Crystal & Space group & Case & Functional & Average volume per atom [Å^3/atom] & lab value \\
\hline
ZnRu$_{2}$Sc$_{3}$ & No. 123 & - & r2SCAN+D3(BJ) & 16.8 & - \\
PtSnZrSe$_{6}$ & No. 8 & - & vdW-DF-C09 & 24.0 & - \\
Cr$_{2}$MnLiF$_{8}$ & No. 35 & - & r2SCAN+U & 11.8 & - \\
Sc4O2SbTe & P-6m2 & - & DFT-r2SCAN & 17.0 & - \\
Sr2Cu3 & Cmcm & - & DFT-r2SCAN & 24.7 & - \\
BeCu & No. 166 & - & DFT-r2SCAN & 9.7 & BeCu (Pm-3m): volume 9.82 Å³/atom (diffraction) \\
PtSnO$_{4}$ & No. 65 & -1.5% (100) biaxial strain & r2SCAN+D3(BJ) & 11.1 & - \\
TiNb2O3 & P4/mmm & - & DFT-r2SCAN & 12.1 & - \\